{"formula": "HfZrO4", "sg": "Cmmm", "xc": "PBEsol", "formation energy from the elements [eV/atom]": -3.56}
{"formula": "KFe4O8", "sg": "I4/m", "xc": "r²SCAN", "highest magnetic moment on any atom [μB]": 3.29, "saturation magnetization [T]": 0.10, "magnitude of the spin polarization at the Fermi level [%]": 92, "energy gain of the FM state over the most stable alternative spin configuration [meV per magnetic atom]": -145}
{"formula": "ThO2(110)/CuZn(110) interface", "xc": "r2SCAN+rVV10 with HSE06 band edges", "Ec − EF at the interface [eV]": 3.45}
{"formula": "Fm-3m SrF2(110) on P-4m2 InGaAs2(100) [zincblende (110)]", "xc": "r2SCAN+rVV10 with HSE06 band edges", "valence band step from the substrate to the film [eV]": -5.61, "conduction band step from the substrate to the film [eV]": 2.91}
{"formula": "Ca2BiF2", "sg": "I4/mmm", "xc": "r²SCAN", "reflectivity (450 nm) [%]": 8, "reflectivity (550 nm) [%]": 65, "reflectivity (633 nm) [%]": 68, "reflectivity (650 nm) [%]": 68}
{"formula": "CuSc2B4O10", "sg": "P21/c", "case": "temp. 600 K", "xc": "r²SCAN", "single-grain lattice thermal conductivity κl (a axis, 100 nm grain) [W/m·K]": 3.4, "lattice thermal conductivity along the b axis within a single 100 nm grain [W/m·K]": 3.3, "lattice thermal conductivity κL of an individual 100 nm crystallite along the c axis [W/m·K]": 4.7}
{"formula": "BeZnCdTe3", "sg": "Cc", "xc": "LDA", "electron effective mass [m0]": 0.12}
{"formula": "LaCu4Zn2", "sg": "I4/mmm", "xc": "r²SCAN", "position of the reflectivity dip [nm]": 510, "reflectance R(λ_dip) [%]": 53}
{"formula": "Na2CdO2", "sg": "I4/mmm", "xc": "PET-OMat-S (machine-learned potential)", "lowest optical phonon frequency at Γ (imaginary shown as negative) [1/cm]": 107.5, "lattice thermal conductivity (κxx + κyy + κzz)/3 at 300 K [W/m·K]": 4.244, "κL (⊥ c, 300 K) [W/m·K]": 4.004, "c-axis lattice thermal conductivity at 300 K [W/m·K]": 4.725, "average lattice thermal conductivity of the isotopically pure crystal at 300 K [W/m·K]": 4.297}
{"formula": "Ba2Ag4Zn2SiGe", "sg": "Pmm2", "case": "1 + 1 superlattice", "xc": "r²SCAN", "mean density of states in a window of roughly ±0.4 eV centred on EF [states/eV per atom]": 0.316}
{"formula": "Fe4CoIr5", "sg": "Pmmm", "xc": "r²SCAN", "elastic constant C11 [GPa]": 417, "elastic constant C12 [GPa]": 228, "elastic constant C13 [GPa]": 92.6, "elastic constant C22 [GPa]": 331, "elastic constant C23 [GPa]": 235, "elastic constant C33 [GPa]": 424}
{"formula": "γ′-TaCo3", "xc": "r2SCAN+rVV10", "mean density of states in a window of roughly ±0.4 eV centred on EF [states/eV per atom]": 0.790}
{"formula": "KSmF4", "sg": "Pnma", "xc": "r²SCAN", "cell volume per atom [Å3/atom]": 14.6, "measured": "volume 15.10 Å³/atom (diffraction)"}
{"formula": "SrZnPF", "sg": "P4/nmm", "xc": "phonons at Γ and the response to a field (r2SCAN)", "static relative permittivity supplied to AMSET": 15.0, "effective polar-mode energy Epo [meV]": 38}
{"formula": "LuGa2Ge2", "sg": "I4/mmm", "case": "lattice fixed to that of LaGa2Ge2", "xc": "r²SCAN", "out-of-plane (c-axis) ρλ product [10⁻¹⁶ Ω m²]": 25.86}
{"formula": "WRh3", "sg": "P63/mmc", "case": "(30-31) slab", "xc": "r²SCAN", "work function [eV]": 4.91}